Computed values

Task: estimate the r²SCAN result for MgTe4Zn3 [I-42m].
Answer: shear modulus 21 GPa and Young's modulus 55 GPa

Task: estimate the r²SCAN result for AgCZr2 [Cmcm].
Answer: shear modulus 59.3 GPa, Young's modulus 155 GPa, Poisson ratio 0.31, density 7.44 g/cm³, hydrostatic bulk modulus 134 GPa and universal anisotropy index 0.74

Q: What does r²SCAN give for Nb5Sn [Cmmm]?
A: The shear modulus is 54 GPa and the Young's modulus is 147 GPa.

Q: What does r²SCAN give for MgNb2Rh3 [P4/mmm]?
A: The shear modulus is 62.2 GPa, the Young's modulus is 167 GPa, the Poisson ratio is 0.34, the density is 9.30 g/cm³, the hydrostatic bulk modulus is 174 GPa and the universal anisotropy index is 0.40.

Task: estimate the r²SCAN result for PtZn2 [Cmcm].
Answer: shear modulus 57.5 GPa, Young's modulus 154 GPa, Poisson ratio 0.34, density 12.8 g/cm³, hydrostatic bulk modulus 164 GPa and universal anisotropy index 0.31

Q: What does r²SCAN give for AuMg2PtSr [I4mm]?
A: The shear modulus is 23.9 GPa, the Young's modulus is 64.0 GPa, the Poisson ratio is 0.34, the density is 7.77 g/cm³, the hydrostatic bulk modulus is 64.6 GPa and the universal anisotropy index is 0.13.

Q: What does r²SCAN give for BaO2Sn [P21/c]?
A: The shear modulus is 25.4 GPa, the Young's modulus is 65.7 GPa, the Poisson ratio is 0.29, the density is 6.04 g/cm³, the hydrostatic bulk modulus is 51.8 GPa and the universal anisotropy index is 0.29.

Q: What does r²SCAN give for O7Ti2Y2 [P21]?
A: The shear modulus is 85 GPa and the Young's modulus is 218 GPa.

Experiment gives Ti5Si4 (P41212) a Young's modulus of 241 GPa (polycrystal, nanoindentation at 50 mN).
Task: estimate the GGA-PBEsol result for Ti5Si4 [P41212].
Answer: shear modulus 102 GPa and Young's modulus 251 GPa

Q: What does r²SCAN+rVV10 give for CaLa2Se4 [Fd-3m]?
A: The shear modulus is 10.5 GPa, the Young's modulus is 29.4 GPa, the Poisson ratio is 0.40, the density is 4.42 g/cm³, the hydrostatic bulk modulus is 46.8 GPa and the universal anisotropy index is 1.3.

Task: estimate the r²SCAN+rVV10 result for Ba4Bi4Ti [P42/nmc].
Answer: shear modulus 15 GPa and Young's modulus 39 GPa

Task: estimate the r²SCAN result for CuGaSe4Sn [I-4].
Answer: shear modulus 23 GPa and Young's modulus 58 GPa